First-principles data

| compound | space group | system | method | remark | result | measured |
|---|---|---|---|---|---|---|
| orthorhombic CsAlVF6 | Imma, #74 | - | r2SCAN + SOC | - | orbital moments (spins along b, V) -0.027 μB; orbital moments (spins along c, V) -0.026 μB | - |
| CeRhGa | Pnma | - | r²SCAN | - | site moments (Ce) 0.82 μB; site moments (Rh) -0.04 μB | - |
| tetragonal Sc4HfN5 | I4/m, #87 | (310) face | r²SCAN | - | work function 2.29 eV | - |
| rhombohedral PdZnO2 | R-3m, #166 | - | PBEsol+DMFT | - | largest lasting moment of a d shell in the paramagnet 0.076 μB; largest instantaneous moment of a d shell 0.945 μB; mass enhancement of the quasiparticles 1.075 | - |
| orthorhombic MnPd3O6 | Cmmm, #65 | - | r2SCAN + SOC | - | magnetic anisotropy constant 0.18 MJ/m³; magnetic anisotropy energy 0.13 meV per magnetic atom | - |
| tetragonal Hg2Cd | I4/mmm, #139 | (001) face, outermost layer Hg, subsurface Cd | r²SCAN | - | work function 4.53 eV | - |
| Ba5Sb2OS | P4/mmm | - | GGA-PBEsol | - | elastic Debye temperature 209.3 K | - |
| monoclinic SrPt2SnBi | P2_1/m, #11 | - | r2SCAN+rVV10 | - | field gradient Vzz (Sr) 3.28 ×10²¹ V/m²; field gradient's asymmetry (Sr) 0.69; quadrupole coupling size (Sr) 24.2 MHz; highest NQR line (Sr) 3.88 MHz; field gradient Vzz (Sn) -7.43 ×10²¹ V/m²; field gradient's asymmetry (Sn) 0.44 | - |
| F-43m CdS(111)A on P-3m1 Ge2Sb2Te5(0001) | - | - | r2SCAN+rVV10 with HSE06 band edges | - | valence offset (film less substrate) -0.796 eV; conduction offset (film less substrate) 0.981 eV | - |
| tetragonal ZrRhPd2 | P4/mmm, #123 | - | r²SCAN | - | nearest neighbours (Pd–Pd) 2.78 Å; nearest neighbours (Zr–Rh) 2.78 Å | - |
| rhombohedral NaY2Hf4C2N5 | R-3m, #166 | - | r²SCAN | - | bulk modulus 165 GPa | - |
| cubic Ti3NbN4 | Pm-3m, #221 | - | r²SCAN | - | states at the Fermi level 0.43 per eV per atom | - |
| monoclinic Y2S3 | C2/m, #12 | - | r²SCAN | - | volume 26.2 Å³/atom | Y2S3 (P21/m): volume = 23.57 Å³/atom (293 K, diffraction) |
| monoclinic TiVMoSnS8 | P2/m, #10 | - | mTASK | - | density of states within about 0.4 eV of the Fermi level 0.307 states/eV per atom; spin polarisation near the Fermi level 86.29 %; largest spin moment on one atom 1.764 μB | - |
| Mo2VSi3 | Amm2 | - | RPA@r2SCAN | - | formation energy -0.20 eV/atom | - |
| orthorhombic YbCoC2 | Amm2, #38 | (011) face, outermost layer Yb, subsurface C | r²SCAN | - | work function 1.85 eV | - |
| monoclinic C13H19NO3 | P2_1, #4 | - | r2SCAN+rVV10 | - | elastic constant (C11) 21.9 GPa; elastic constant (C12) 7.8 GPa; elastic constant (C13) 14.0 GPa; elastic constant (C22) 23.4 GPa; elastic constant (C23) 11.8 GPa; elastic constant (C33) 25.7 GPa | - |
| rhombohedral Sr3InRhO6 | R-3c, #167 | nitrogen substituting for oxygen (N(O)), at the chemical potential limit most favorable to the defect | r2SCAN with HSE06 band edges | - | formation energy with Fermi level in mid gap 2.88 eV | - |
| cubic La3YO6 | Ia-3, #206 | native lanthanum interstitial (La(i)) | HSE | further charges may be stable | transition level above valence band (+3/+2) 3.46 eV; transition level below conduction band (+3/+2) 1.08 eV; transition level above valence band (+2/0) 4.01 eV; transition level below conduction band (+2/0) 0.52 eV | - |
| Ni2Hf0.25Ta0.75Al | Fm-3m, #225 | chemically disordered alloy | r²SCAN | - | formation energy -0.52 eV/atom | - |
| tetragonal Ag2GaBS4 | I-4, #82 | - | r2SCAN+rVV10 | - | bulk modulus 84 GPa | - |
| orthorhombic SrSc2Ga4 | Immm, #71 | - | r²SCAN | - | nearest neighbours (Ga–Ga) 2.52 Å; nearest neighbours (Sc–Ga) 2.81 Å; nearest neighbours (Sr–Ga) 3.22 Å | - |
| two-layer PtSe2 slab | - | - | r2SCAN+rVV10 | this method failed a lab check: work of separation | work of separation 0.337 J/m² | - |
| monoclinic MgVI3Br | C2/m, #12 | - | vdW-DF-cx | doubtful: it includes the strain energy of another functional's geometry | energy of mixing from MgVI4 and MgVBr4 in the P2/m structure 6.394 meV/atom | - |
| Ba3Te2S | Immm | - | r2SCAN+rVV10 | - | electrons per atom (filled shells, S 3p) 5.5; band centre from the valence band top (filled shells, S 3p) -1.33 eV | - |
| Al3C | R-3m | Ga substituting for Al (12-fold site), 1 in 21 | HSE | - | density of states within about 0.4 eV of the Fermi level 0.210 states/eV per atom | - |
| rhombohedral Sc2In2GaN5 | R-3m, #166 | - | GW (G0W0@HSE06) | - | computed band gap 2.94 eV | - |
| monoclinic CaCeBiAuO6 | Pm, #6 | - | r²SCAN | - | bulk modulus 98 GPa | - |
| tetragonal Hf2Al | I4/mcm, #140 | - | r²SCAN | - | permittivity at 633 nm (ε1) 4.8; permittivity at 633 nm (ε2) 14 | - |
| monoclinic K3Rh2IrSe6 | C2/m, #12 | - | r²SCAN | - | hole mass (along b) 0.93 m_e; hole mass (along a) 0.94 m_e; hole mass (normal to the ab plane) 2.2 m_e | - |
| defect chalcopyrite ZnAl2Te4 | - | lithium substituting for zinc (Li(Zn)), at the chemical potential limit most favorable to the defect | r2SCAN+rVV10 with HSE06 band edges | - | formation energy with Fermi level at valence band top (charge 0) 1.03 eV; formation energy with Fermi level at valence band top (charge -1) 1.12 eV | - |
| P2_1 Te2O5(001)/P4_2/mnm TiO2(101) interface | - | - | r2SCAN+rVV10 | - | work of separation 1.40 J/m²; shortest distance across 1.89 Å; interface dipole 0.422 eV | - |